When C10H9AuBrNS (space group P-1, triclinic) is calculated with HSE06 hybrid DFT, the computed band-gap energy is 3.90 eV. When CdMg2Se3 (space group Immm) is calculated with SG4, the computed band-gap energy is 0.64 eV. We ran HSE06 hybrid DFT on Ag3MoI2Cl6 (space group C2/m) and found that its computed band-gap energy is 0.00 eV. When K2TbDyTe4 (space group P2/m, monoclinic) is calculated with HSE06 hybrid DFT (remark: 4f levels left out), the computed band-gap energy is 1.90 eV. When InSnF5 (space group Immm, orthorhombic) (+1.5% biaxial strain parallel to (001), zero out-of-plane strain) is calculated with HSE06 hybrid DFT, the computed band-gap energy is 3.24 eV. We ran r2SCAN meta-GGA on Ca16Mg12Zn (space group Cm) and found that its computed band-gap energy is 0.00 eV. We ran HISS on CsYIn2Br6 (space group R3, rhombohedral) and found that its computed band-gap energy is 4.20 eV. When EuCd2P2 (space group P-3m1) is calculated with HSE06+D3, the computed band-gap energy is 0.96 eV. In the lab, it shows a band gap of 1.23 eV (4 K, infrared transmission edge). We ran r2SCAN meta-GGA on SrTa2Si4O14 (space group P21, monoclinic) and found that its computed band-gap energy is 4.63 eV. We ran HSE06 hybrid DFT on YGeTe3 (space group R-3, rhombohedral) and found that its computed band-gap energy is 1.47 eV. We ran HSE06 hybrid DFT on LaTiP2 (space group R-3m, rhombohedral) and found that its computed band-gap energy is 0.00 eV. When CaAg2Se4 (space group I41/a) is calculated with HSE06 hybrid DFT, the computed band-gap energy is 0.00 eV. We ran HISS on CoPt2Ni (space group R-3m) and found that its computed band-gap energy is 0.00 eV. When TiCu2Al (space group Fm-3m) (-1.6% biaxial strain in the (001) plane) is calculated with HSE06 hybrid DFT, the computed band-gap energy is 0.00 eV. When Cs2KPuBr6 (space group Fm-3m, cubic) is calculated with HSE06 hybrid DFT, the computed band-gap energy is 3.54 eV. When KAgSO4 (space group P31c) is calculated with HSE06 hybrid DFT, the computed band-gap energy is 4.41 eV. We ran r2SCAN+rVV10 on Ra3P4 (space group Fdd2, orthorhombic) and found that its computed band-gap energy is 0.64 eV. When Nb2TeSe8 (space group I422) is calculated with HSE06 hybrid DFT, the computed band-gap energy is 0.00 eV. We ran HSE06 hybrid DFT on SnO2 (space group I4/m, tetragonal) and found that its computed band-gap energy is 3.67 eV. When SnO2 (rutile, P42/mnm) is measured, the band gap is 3.5 eV. When Ta2Fe3Ge (space group P63/mmc) is calculated with r2SCAN meta-GGA, the computed band-gap energy is 0.00 eV. We ran vdW-DF3-opt1 on Cs4Au4Se2TeS (space group Imm2, orthorhombic) (using the Rb4Au4Se2TeS cell parameters) and found that its computed band-gap energy is 1.61 eV. When C21H16O2S (space group P1, triclinic) is calculated with HSE06 hybrid DFT, the computed band-gap energy is 4.01 eV. When alpha-Li3N (ε_biax = -2% in the (0001) plane) is calculated with r2SCAN+D4, the computed band-gap energy is 1.53 eV. Measurements on unstrained Li3N (hexagonal alpha-Li3N, P6/mmm) find a band gap of 2.18 eV (single crystal, optical measurement). When Ba4PbBi2SnO12 (space group P4/m, tetragonal) is calculated with r2SCAN meta-GGA, the computed band-gap energy is 0.13 eV.